DFT results

r2SCAN predicts that Ni3RhIr in P-1 has a DOS at the Fermi level of 1.00 per eV per atom.
PBEsol predicts that Sc2SiO5 in I41/amd has a lowest ω_opt(Γ) (< 0 if imaginary) of 105.8 cm^-1, a mean clamped-ion dielectric constant of 3.789, an average lattice thermal conductivity at 300 K of 8.522 W/(m·K), a lattice thermal conductivity perpendicular to the c axis at 300 K of 10.43 W/(m·K), a c-axis lattice thermal conductivity at 300 K of 4.701 W/(m·K) and a κl,avg (300 K, no isotope scattering) of 8.530 W/(m·K). As measured, Sc2SiO5 (monoclinic C2/c) has a thermal conductivity of 7.5 W/(m K) (single crystal, 303 K, undoped).
r2SCAN predicts that Ta2MnFe5B2 in P4/mbm has a modulus of rigidity (G) of 134 GPa, a Young's modulus of 329 GPa, a lateral contraction ratio ν of 0.23, a D_calc of 10.9 g/cc, a bulk modulus (K) of 197 GPa and an A^U of 0.27.
r2SCAN+rVV10 predicts that ZrTaTe4 in P-3m1 has a reflectivity for light of wavelength 450 nm of 26 %, a reflectivity for light of wavelength 550 nm of 30 %, a reflectivity for light of wavelength 633 nm of 43 % and a reflectivity for light of wavelength 650 nm of 44 %.
HSE06 gives a substitutional Ni impurity at the Al site in rhombohedral Al4C3 (6c site (0, 0, 0.29)) an acceptor ionization energy (0/-) of 0.27 eV, a transition level ε(0/-) measured down from the CBM of 1.89 eV, a transition level ε(-/2-) measured from the VBM of 1.35 eV and a transition level ε(-/2-) measured down from the CBM of 0.81 eV.
r2SCAN predicts that FeV2Te4 in C2/m has an average Bader volume per Fe atom of 13.2 Å3, an average Bader volume per V atom of 12.2 Å3 and an average Bader volume per Te atom of 33.0 Å3.
r2SCAN+rVV10 predicts that Sr2Au3As in Fmmm has a D_calc of 9.45 g/cc, a decomposition energy ΔEd (compound minus competing phases) of 41 meV/atom, a cohesive energy Ec of 3.93 eV per atom and an electronic density of states at the Fermi level N(EF) of 0.32 per eV per atom.
r2SCAN predicts that GaCr5S8 in Cm has a saturation magnetisation μ_0M_s of 0.14 T.
r2SCAN+D4 gives SiO2 in Cc ((010) plane strained biaxially by +1.6%) an average volume per atom of 15.1 A^3/atom. In experiments on unstrained SiO2 (Cc), the volume is 14.74 Å³/atom (diffraction).
r2SCAN shifted to the HSE06 gap predicts that Rb2PrPuO6 in Fm-3m (remark: 4f levels left out) has a zero-frequency electronic refractive index of 2.13, an electronic contribution to the dielectric constant of 4.52, a n at 589 nm of 2.25, an Abbe number Vd of 11, an optical absorption edge at 1 μm⁻¹ (direct transitions only) of 3.28 eV and a calculated absorption onset energy minus bandgap of 0.02 eV.
r2SCAN+rVV10 with HSE06 band edges gives MoTe2/ZrNCl bilayer a conduction band offset ΔEc (positive if lower in ZrNCl) of 0.861 eV.
r2SCAN with HSE06 band edges predicts that a substitutional Li impurity at the Cd site in Mg4CdS5 in I-4m2 (in the growth environment that most promotes this defect) has a formation energy (charge +1, Fermi level at VBM) of 0.81 eV, a formation energy (charge 0, Fermi level at VBM) of 1.11 eV and a formation energy (charge -1, Fermi level at VBM) of 2.14 eV.